DFT results

triclinic ordered Sr2Sn0.75Ge0.25P2 (P1) by r²SCANh => computed minimum direct band gap 1.265 eV
orthorhombic Ga3NP2 (Imm2) by HSEsol => computed minimum direct band gap 1.145 eV
elpasolite GaKCs2F6 by mBEEF => computed minimum direct band gap 7.363 eV
rhombohedral ZnGaInO4 (R3m), under biaxial strain of +3% in the (11-20) plane by DSH => computed minimum direct band gap 3.699 eV; vs expt.: unstrained ZnGaInO4 (R-3m): band gap = 3.5 eV (single crystal)
hexagonal Mg3BN3 (P63/m), at p = 9 GPa by DSH => computed minimum direct band gap 4.585 eV
SrCuSF (P4/nmm) by GW (G₀W₀@r²SCAN) => computed minimum direct band gap 2.768 eV; vs expt.: band gap = 3.1 eV
orthorhombic ordered BaSe0.8Te0.2 (Immm) by HLE16 => computed minimum direct band gap 3.212 eV
tetragonal MgAgRbCl4 (I4mm) by DFT (r2SCAN) => computed minimum direct band gap 3.522 eV
orthorhombic PbSiO4 (Cmmm) by HISS => computed minimum direct band gap 2.800 eV
tetragonal CdLi2I4 (P-42m), under biaxial strain of +2.4% in the (001) plane by hybrid DFT (HSE06) => computed minimum direct band gap 3.651 eV
orthorhombic In2RuFeSc2 (Amm2), uniaxial strain ε = +1.2% along [100] by N12-SX => computed minimum direct band gap 0.919 eV
orthorhombic C13H9NSe (P212121), at p = 2 GPa by MS-PBEl => computed minimum direct band gap 2.477 eV
CaMg2Sb2 (P-3m1), at 6 GPa by GW (G₀W₀@PBE) => computed minimum direct band gap 2.083 eV
MgGaScSe2Te2 (C2) by HISS => computed minimum direct band gap 2.280 eV
rhombohedral Zn3Ba3SbAs2H3 (R3) by WC => computed minimum direct band gap 1.116 eV
cubic diamond (C) by PBEsol+SOC => computed minimum direct band gap 5.550 eV; vs expt.: smallest direct gap = 7.4 eV (diamond, 298 K)
trigonal Zn3Be3S5Se (P3m1), under biaxial strain of +1% in the (0001) plane by r²SCAN+D3(BJ) => computed minimum direct band gap 2.910 eV
chalcopyrite ZnGeAs2 (I-42d), +1.2% biaxial strain in the (110) plane by evGW0@r²SCAN => computed minimum direct band gap 1.052 eV; vs expt.: unstrained ZnGeAs2 (I-42d): band gap = 1.15 eV
monoclinic ordered Hf0.75Ti0.25S2 (C2/m) by GW (G₀W₀@r²SCAN) => computed minimum direct band gap 1.108 eV
rhombohedral Zn2CdS2Se(11-20) slab (R3m), slab thickness = 9.8 Å by DFT (r2SCAN) => computed minimum direct band gap 2.220 eV
trigonal Tl2S (P-3m1), fixed Tl2Se cell by hybrid DFT (HSE06) => computed minimum direct band gap 0.740 eV; vs expt.: unstrained Tl2S (R-3): band gap = 1.0 eV (approximate)
wurtzite AlAs, at p = 3 GPa by hybrid DFT (HSE06) => computed minimum direct band gap 2.677 eV; vs expt.: AlAs (cubic, F-43m) at ambient pressure: smallest direct gap = 2.95 eV
cubic Mg2C (Fm-3m) by M06-HF => computed minimum direct band gap 6.213 eV
TlHBr2 (I4/mcm), (100) surface, 7.3 Å film by HISS => computed minimum direct band gap 4.138 eV
alpha-HfBaP2O8 by rev-vdW-DF2 => computed minimum direct band gap 4.939 eV
rhombohedral AuCa2O2Cl (R-3m), under biaxial strain of +1% in the (0001) plane by RS-DDH => computed minimum direct band gap 4.858 eV
antimonselite (Sb2Se3), uniaxial strain ε = +1% along [001] by EV93 => computed minimum direct band gap 1.234 eV; vs expt.: unstrained Sb2Se3 (orthorhombic, Pnma): smallest direct gap = 1.17 eV (298 K)
tetragonal ordered CuAl0.5In2.5P2S2 (I-42m) by DFT (r2SCAN) => computed minimum direct band gap 0.605 eV
Cs2AgBr (P4/mmm), on the lattice of Cs2AgI by DFT (LDA) => computed minimum direct band gap 1.739 eV
C11H8BrN3O (P-1), at 1 GPa by rev-vdW-DF2 => computed minimum direct band gap 2.188 eV
LiNbO3-type ZnGeO3 (R3c) by PBE0 => computed minimum direct band gap 4.328 eV, median optical transition energy 12.67 eV
rh-In2O3, under biaxial strain of -0.75% in the (11-20) plane by hybrid DFT (HSE06) => computed minimum direct band gap 2.774 eV; vs expt.: unstrained In2O3 (bixbyite, Ia-3): band gap = 2.9 eV